GaAl6PAs6 (No. 44) | DFT-PBE | calculated VBM–CBM gap: 1.41 eV
α-BiBr (C2/m) | r²SCAN+D4 | calculated VBM–CBM gap: 0.82 eV [expt.: band gap = 0.26 eV (4.2 K, scanning tunnelling spectroscopy away from step edges)]